{"compound": "CuCs₂Cl₅", "space_group": "I4mm, tetragonal", "method": "HSE", "theoretical band-gap energy [eV]": 1.1}
{"compound": "FrTe3Se", "space_group": "P-1", "method": "r2SCAN+rVV10", "theoretical band-gap energy [eV]": 0.8}
{"compound": "CdTl₂Se₄", "space_group": "I4̄, tetragonal", "method": "HSE", "theoretical band-gap energy [eV]": 0.9, "lab value": "band gap = 0.84 eV (thiogallate type)"}
{"compound": "Ba2SrBeO4", "space_group": "P21/c", "method": "HSE", "theoretical band-gap energy [eV]": 4.3}
{"compound": "RbAgF3", "space_group": "I4/mcm", "method": "HSE", "theoretical band-gap energy [eV]": 0.0}
{"compound": "ScBi₃S₃Te₃", "space_group": "Pm, monoclinic", "method": "r2SCAN+D3(BJ)-ATM", "theoretical band-gap energy [eV]": 1.3}
{"compound": "SnIrTa", "space_group": "P4₂/mmc, tetragonal", "method": "HSE", "theoretical band-gap energy [eV]": 1.0, "lab value": "SnIrTa (F-43m): optical gap = 2.4 eV (diffuse reflectance)"}
{"compound": "SnCuNiCo", "space_group": "Pmmm, orthorhombic", "method": "rVV10", "theoretical band-gap energy [eV]": 0.0}
{"compound": "K₅RbSi₆B₁₈", "space_group": "P3m1, trigonal", "method": "HSE", "theoretical band-gap energy [eV]": 3.1}
{"compound": "ordered Mg₀.₅Zn₀.₅Pt₃", "space_group": "Fm3̄m, cubic", "method": "r2SCAN+SOC", "theoretical band-gap energy [eV]": 0.0}
{"compound": "CuCaAsF", "space_group": "P4/nmm, tetragonal", "system": "ε_[100] = -1%, uniaxial", "method": "HSE", "theoretical band-gap energy [eV]": 0.0}
{"compound": "BiY₃O₆", "space_group": "R3̄, rhombohedral", "method": "HSE", "theoretical band-gap energy [eV]": 3.9}
{"compound": "CrSrP₂O₇", "space_group": "P2₁/c, monoclinic", "method": "HSE", "theoretical band-gap energy [eV]": 4.5}
{"compound": "NaLiTe", "space_group": "P4/nmm", "system": "(100) surface, 11.2 Å film", "method": "GW (G0W0@r2SCAN)", "theoretical band-gap energy [eV]": 3.8}
{"compound": "CuNa₂CsBr₄", "space_group": "Cmcm, orthorhombic", "method": "HSE", "theoretical band-gap energy [eV]": 3.9}
{"compound": "C14H4S12", "space_group": "P-1", "system": "at 4 GPa", "method": "DD-r2SCANH", "theoretical band-gap energy [eV]": 2.0}
{"compound": "thortveitite-type Y₂Si₂O₇", "system": "(001) biaxial strain, ε = -2%", "method": "GGA-PBEsol", "theoretical band-gap energy [eV]": 5.0}
{"compound": "ZnRhMg₅", "space_group": "P4/mmm, tetragonal", "method": "DFT-LDA", "theoretical band-gap energy [eV]": 0.0}
{"compound": "ZrYNaS₄", "space_group": "P2/m, monoclinic", "method": "HSE", "theoretical band-gap energy [eV]": 2.0}
{"compound": "Pb₃S₂Te", "space_group": "P3̄m1, trigonal", "method": "HSE", "theoretical band-gap energy [eV]": 0.8}
{"compound": "half-Heusler SnPdZr", "system": "(111) in-plane biaxial strain of +2%, no out-of-plane cell relaxation", "method": "evGW@r2SCAN", "theoretical band-gap energy [eV]": 0.7}
{"compound": "GeSi7", "space_group": "P-4m2", "system": "+4.5% biaxial strain in the (001) plane", "method": "MGGAC", "theoretical band-gap energy [eV]": 0.4}
{"compound": "Sc4Se3SCl4", "space_group": "Cmm2", "method": "DD-RSH-CAM with spin-orbit coupling", "theoretical band-gap energy [eV]": 3.1}
{"compound": "Ni₀.₉₃₈Ge₀.₀₆₂O", "space_group": "Fm3̄m, cubic", "system": "configurationally random alloy", "method": "HSE", "theoretical band-gap energy [eV]": 2.2}